monoclinic Ca<sub>2</sub>PdRuO<sub>6</sub> (#12) by r2SCAN meta-GGA -> zz component of the Ca electric-field-gradient tensor in its principal axis system -3.18 ×10²¹ V/m², quadrupole asymmetry parameter for calcium 0.51, magnitude of C<sub>Q</sub>(Ca) 3.14 MHz, frequency of the uppermost Ca NQR line 0.655 MHz, zz component of the Ru electric-field-gradient tensor in its principal axis system -2.67 ×10²¹ V/m², quadrupole asymmetry parameter for ruthenium 0.94
monoclinic K<sub>3</sub>Nd<sub>2</sub>HoO<sub>6</sub> (#12) by HSE06 hybrid DFT (remark: 4f levels left out) -> theoretical smallest direct gap 5.33 eV
TiHf2S3Se3 (R3) by r²SCAN+rVV10 -> hole effective mass (harmonic mean over directions) 0.269 mₑ
CaLaInSn (Pmmm) by r2SCAN meta-GGA -> shortest Ca–In bond length 3.40 angstrom, shortest La–Sn bond length 3.40 angstrom
FePt2Cu (I4/mmm) by r2SCAN meta-GGA -> abs. cross section per particle volume (small sphere in water, 400–700 nm) 11 μm²/μm³, abs. cross section per particle volume (small sphere in water, 700–1350 nm) 4.4 μm²/μm³
orthorhombic Mg<sub>2</sub>CuZnO<sub>4</sub> (#25) by rVV10 -> softest optical mode frequency at q = 0 (negative if unstable) 18.16 cm^-1
monoclinic La<sub>3</sub>Cu<sub>8</sub>Ga<sub>3</sub> (#12) by r2SCAN meta-GGA -> ħω_p (intraband, unscreened) 3.43 eV, smallest principal Drude plasma energy ħω_p 2.84 eV, lowest plasmon energy 12.98 eV, quasi-static Q<sub>LSPR</sub> (−ε<sub>1</sub>/ε<sub>2</sub>) at 633 nm 0.28, solar absorptivity of the opaque material 38 %, luminous transmittance of a 10 nm thick film 27 %
trigonal ordered ZnS<sub>0.25</sub>Te<sub>0.75</sub> (#156) by GAM -> C13 18.97 GPa, C33 83.97 GPa, C44 18.75 GPa, Voigt-Reuss-Hill Poisson ratio ν<sub>VRH</sub> 0.275, polycrystalline longitudinal sound velocity 3.680 km s⁻¹, S-wave velocity of the polycrystalline material 2.051 km s⁻¹
rhombohedral tantalum disulphide (#166) by r²SCAN+rVV10 (remark: metallic, and in good metals electrons carry most of the heat) -> Pugh ratio (K/G) 1.66, longitudinal acoustic velocity 3.54 km s⁻¹, shear wave velocity 2.05 km s⁻¹, average sound velocity 2.27 km s⁻¹, θ<sub>D</sub> 251 K, κ<sub>L</sub>,min 0.58 W m-1 K-1; vs measured: TaS2 (2H, P63/mmc): Debye temperature = 236 K (calorimetric, specific heat)
normal spinel magnesium gallium oxide by r²SCAN, quasi-harmonic to first order -> r2SCAN-calculated average linear thermal expansivity at T = 300 K 6.6 ×10⁻⁶ K⁻¹, linear thermal expansivity α averaged from 300 K to 1000 K using the r2SCAN meta-GGA 8.4 ×10⁻⁶ K⁻¹, average Grüneisen parameter at 300 K (r2SCAN) 1.23, r2SCAN thermal pressure coefficient at 300 K 3.60 MPa/K; vs measured: linear thermal expansion coefficient = 6 10⁻⁶/K (spinel, single crystal, 298 K, dilatometry)
CaY2ZrO6 (R3), Al on Zr's site by r²SCAN with HSE06 band edges (remark: further charges may be stable) -> emission bandwidth at 300 K for electron capture by a center of charge 0 0.70 eV
tetragonal ordered Zr<sub>3</sub>In<sub>0.75</sub>Ga<sub>0.25</sub> (#123) by r2SCAN meta-GGA -> ε′(633 nm) -1.6, imaginary part of the dielectric function at 633 nm 21
tetragonal BiAl2S4 (P4/nnc, No. 126) by r2SCAN meta-GGA -> bulk modulus 25 GPa
tetragonal SrRh<sub>2</sub>Sb<sub>2</sub> (#129), recoil-free γ-ray resonance absorption by antimony-121 by r2SCAN meta-GGA -> mean IS (vs. InSb) 1.53 mm/s
tetragonal Zr<sub>4</sub>Mn<sub>4</sub>Si<sub>7</sub> (#139) by r2SCAN meta-GGA -> average net Bader charge per Zr atom 1.43 e, average net Bader charge per Mn atom 0.04 e, average net Bader charge per Si atom -0.84 e
monoclinic LaOsO<sub>5</sub> (#15) by r2SCAN meta-GGA -> energy above the ground-state hull 71 meV atom⁻¹, E<sub>coh</sub> 5.76 eV per atom, density ρ 6.34 g/cc, formation energy per atom including spin-orbit coupling -2.010 eV per atom